Gallium has an electron affinity of 0.30 eV.

What is the electron affinity of titanium? It is 0.076 eV.

The electron affinity of antimony is 1.05 eV.

Cadmium has no positive electron affinity: its atomic anion is unbound.

The electron affinity of the rubidium atom is 0.49 eV.

The electron affinity of aluminum is 0.43 eV.

Tables give the electron affinity of iron as 0.15 eV.